Simulation summary

With PBEsol with spin–orbit coupling, we obtain for ω-Hf a superconducting gap parameter Δ of 0.046 meV, a London penetration depth λL of 63 nm, a coherence length of 1300 nm, a renormalized Sommerfeld coefficient γ0(1 + λep) of 2.4 mJ/(K² mol of formula units), a spin-summed Fermi-level DOS of 0.71 per eV per atom and a ħΩ_p of 3.7 eV. Measurements on Hf (hex, P63/mmc) find a Sommerfeld coefficient of 2.16 mJ/(mol K²).

Calculations on SrPt4Ge12 (Im-3, #204) with DFT-r2SCAN yield a superconducting gap parameter Δ of 1.3 meV, a relative spread of the superconducting gap of 18 %, a London penetration depth λL of 80 nm, a coherence length of 32 nm, a renormalized Sommerfeld coefficient γ0(1 + λep) of 42 mJ/(K² mol of formula units) and a spin-summed Fermi-level DOS of 0.51 per eV per atom. In the lab, it shows a Sommerfeld coefficient of 41 mJ/(mol K²) (filled skutterudite, specific heat).

With PBEsol with spin–orbit coupling, we obtain for LaPtIn (P-62m, #189) a superconducting gap parameter Δ of 0.051 meV, a London penetration depth λL of 81 nm, a coherence length of 970 nm, a renormalized Sommerfeld coefficient γ0(1 + λep) of 6.8 mJ/(K² mol of formula units), a spin-summed Fermi-level DOS of 0.67 per eV per atom and a ħΩ_p of 2.9 eV. In experiments on it, the Sommerfeld coefficient is 7.35 mJ/(mol K²) (at a low temperature, from the heat capacity, on a polycrystal).

With DFT-r2SCAN, we obtain for La2Ni2In (P4/mbm, #127) a superconducting gap parameter Δ of 0.41 meV, a relative spread of the superconducting gap of 24 %, a London penetration depth λL of 70 nm, a coherence length of 120 nm, a renormalized Sommerfeld coefficient γ0(1 + λep) of 14 mJ/(K² mol of formula units) and a spin-summed Fermi-level DOS of 0.69 per eV per atom. As measured, La2Ni2In (P4/mbm) has a Sommerfeld coefficient of 13 mJ/(mol K²) (from 1 to 4 K, from the heat capacity, on single crystals).

With DFT-r2SCAN, we obtain for AuCu3-type LuGa3 a superconducting gap parameter Δ of 0.39 meV, a relative spread of the superconducting gap of 27 %, a London penetration depth λL of 33 nm, a coherence length of 320 nm, a renormalized Sommerfeld coefficient γ0(1 + λep) of 6.6 mJ/(K² mol of formula units) and a spin-summed Fermi-level DOS of 0.43 per eV per atom. Experiment gives it a Sommerfeld coefficient of 8.52 mJ/(mol K²) (below 8 K, from the heat capacity, on a single crystal).

Calculations on Ru (P63/mmc, #194) with DFT-r2SCAN yield a superconducting gap parameter Δ of 1.6 meV, a relative spread of the superconducting gap of 34 %, a London penetration depth λL of 32 nm, a coherence length of 41 nm, a renormalized Sommerfeld coefficient γ0(1 + λep) of 4.7 mJ/(K² mol of formula units) and a spin-summed Fermi-level DOS of 1.05 per eV per atom. Measurements on Ru (A3, P63/mmc) find a Sommerfeld coefficient of 2.8 mJ/(mol K²).

With DFT-r2SCAN, we obtain for MoP (I41md, #109) a superconducting gap parameter Δ of 0.51 meV, a relative spread of the superconducting gap of 100 %, a London penetration depth λL of 54 nm, a coherence length of 110 nm, a renormalized Sommerfeld coefficient γ0(1 + λep) of 4.7 mJ/(K² mol of formula units) and a spin-summed Fermi-level DOS of 0.64 per eV per atom. Measurements on MoP (P-6m2) find a Sommerfeld coefficient of 2.38 mJ/(mol K²) (from the heat capacity, on a single crystal).

Calculations on hexagonal NbSi2 with DFT-r2SCAN yield a superconducting gap parameter Δ of 0.034 meV, a London penetration depth λL of 66 nm, a coherence length of 2100 nm, a renormalized Sommerfeld coefficient γ0(1 + λep) of 3.1 mJ/(K² mol of formula units), a spin-summed Fermi-level DOS of 0.33 per eV per atom and a ħΩ_p of 3.5 eV. In the lab, NbSi2 (P6222) shows a Sommerfeld coefficient of 3.45 mJ/(mol K²) (low-temperature specific heat) and a plasma energy of 2.3 eV (optical).

Calculations on rock-salt HfN with DFT-r2SCAN yield a superconducting gap parameter Δ of 2.1 meV, a relative spread of the superconducting gap of 51 %, a London penetration depth λL of 30 nm, a coherence length of 57 nm, a renormalized Sommerfeld coefficient γ0(1 + λep) of 2.7 mJ/(K² mol of formula units) and a spin-summed Fermi-level DOS of 0.30 per eV per atom. In the lab, HfN (Fm-3m) shows a Sommerfeld coefficient of 2.72 mJ/(mol K²) (nearly stoichiometric composition).

Calculations on PdBi (P63/mmc, #194) with PBEsol with spin–orbit coupling yield a superconducting gap parameter Δ of 0.055 meV, a London penetration depth λL of 40 nm, a coherence length of 2100 nm, a renormalized Sommerfeld coefficient γ0(1 + λep) of 3.5 mJ/(K² mol of formula units), a spin-summed Fermi-level DOS of 0.50 per eV per atom and a ħΩ_p of 6.0 eV. Measurements on PdBi (P21) find a Sommerfeld coefficient of 4.42 mJ/(mol K²) (below 5 K, from the heat capacity, on a single crystal).

Calculations on Mo3S4 (R-3, #148) with DFT-r2SCAN yield a superconducting gap parameter Δ of 3.0 meV, a relative spread of the superconducting gap of 18 %, a London penetration depth λL of 180 nm, a coherence length of 5.6 nm, a renormalized Sommerfeld coefficient γ0(1 + λep) of 23 mJ/(K² mol of formula units) and a spin-summed Fermi-level DOS of 0.61 per eV per atom. Experimentally, Mo3S4 (R-3) has a Sommerfeld coefficient of 28 mJ/(mol K²) for Mo6S8 (Chevrel, heat capacity).

Calculations on hcp Zn (P63/mmc, #194) with DFT-r2SCAN yield a superconducting gap parameter Δ of 0.073 meV, a London penetration depth λL of 26 nm, a coherence length of 3100 nm, a renormalized Sommerfeld coefficient γ0(1 + λep) of 0.65 mJ/(K² mol of formula units), a spin-summed Fermi-level DOS of 0.19 per eV per atom and a ħΩ_p of 9.3 eV. When it is measured, the Sommerfeld coefficient is 0.66 mJ/(mol K²) (hcp) and the plasma energy is 10 eV.